First-principles data

| Crystal | Space group | Theory | Result | lab value |
|---|---|---|---|---|
| Nb4Rh3Pt2 | C2/m | r2SCAN | energy above hull (E_hull) 67 meV per atom; E_coh per atom 6.48 eV per atom; DOS at the Fermi level 0.82 per eV per atom; unrenormalized Sommerfeld coefficient γ0 17.46 mJ/(mol K²); density 12.57 g/cc; formation energy with SOC -0.546 eV per atom | - |
| yttrium magnesium germanide Y4Mg7Ge6 | C2/m | r2SCAN | energy above hull (E_hull) 32 meV per atom; E_coh per atom 3.66 eV per atom; DOS at the Fermi level 0.31 per eV per atom; unrenormalized Sommerfeld coefficient γ0 12.4 mJ/(mol K²); density 4.32 g/cc | - |
| iridium zinc gallium germanide Ir4Zn2GaGe | P4/mmm | r2SCAN | energy above hull (E_hull) 19 meV per atom; E_coh per atom 5.10 eV per atom; DOS at the Fermi level 0.16 per eV per atom; unrenormalized Sommerfeld coefficient γ0 2.96 mJ/(mol K²); density 15.85 g/cc; formation energy with SOC -0.301 eV per atom | - |
| Pd-Pt-Cu compound Pd3Pt2Cu3 | Immm | r2SCAN | energy above hull (E_hull) 26 meV per atom; E_coh per atom 4.52 eV per atom; DOS at the Fermi level 0.70 per eV per atom; unrenormalized Sommerfeld coefficient γ0 13.20 mJ/(mol K²); density 13.49 g/cc; formation energy with SOC -0.100 eV per atom | - |
| ordered Mg0.2Zn0.8Pt3 | P4/mmm | r2SCAN | energy above hull (E_hull) 0.0 meV per atom; E_coh per atom 5.06 eV per atom; DOS at the Fermi level 0.91 per eV per atom; unrenormalized Sommerfeld coefficient γ0 8.56 mJ/(mol K²); density 17.96 g/cc; formation energy with SOC -0.391 eV per atom | - |
| ThGa2 | P6/mmm | r2SCAN | energy above hull (E_hull) 6 meV per atom; E_coh per atom 4.61 eV per atom; DOS at the Fermi level 0.19 per eV per atom; unrenormalized Sommerfeld coefficient γ0 1.32 mJ/(mol K²); density 9.27 g/cc; formation energy with SOC -0.741 eV per atom | ThGa2 (I41/amd): formation enthalpy -165.3 kJ/mol (298.15 K, high-temperature gallium solution calorimetry) |
| FeNi3 | Pnma | r2SCAN | energy above hull (E_hull) 87 meV per atom; E_coh per atom 4.70 eV per atom; DOS at the Fermi level 0.77 per eV per atom; unrenormalized Sommerfeld coefficient γ0 7.24 mJ/(mol K²); density 8.87 g/cc | - |
| TiAu8Zn2 | C2/m | r2SCAN | energy above hull (E_hull) 31 meV per atom; E_coh per atom 3.39 eV per atom; DOS at the Fermi level 0.39 per eV per atom; unrenormalized Sommerfeld coefficient γ0 10.0 mJ/(mol K²); density 15.86 g/cc; formation energy with SOC -0.228 eV per atom | - |
| La-Y-Co compound LaYCo17 | R3m | r2SCAN | energy above hull (E_hull) 20 meV per atom; E_coh per atom 4.68 eV per atom; DOS at the Fermi level 0.91 per eV per atom; unrenormalized Sommerfeld coefficient γ0 40.7 mJ/(mol K²); density 8.37 g/cc | - |
| barium platinum phosphide Ba3PtP | P21/c | r2SCAN+rVV10 | energy above hull (E_hull) 38 meV per atom; E_coh per atom 4.23 eV per atom; DOS at the Fermi level 0.41 per eV per atom; unrenormalized Sommerfeld coefficient γ0 4.85 mJ/(mol K²); density 6.18 g/cc; formation energy with SOC -0.934 eV per atom | - |
| La-Rh-Tl compound La2RhTl8 | P4/mmm | r2SCAN | energy above hull (E_hull) 0.0 meV per atom; E_coh per atom 3.07 eV per atom; DOS at the Fermi level 0.44 per eV per atom; unrenormalized Sommerfeld coefficient γ0 11.3 mJ/(mol K²); density 11.28 g/cc; formation energy with SOC -0.382 eV per atom | - |
| CaMgAu2Ga2 | P-3m1 | r2SCAN | energy above hull (E_hull) 1 meV per atom; E_coh per atom 3.35 eV per atom; DOS at the Fermi level 0.34 per eV per atom; unrenormalized Sommerfeld coefficient γ0 4.86 mJ/(mol K²); density 8.25 g/cc; formation energy with SOC -0.647 eV per atom | - |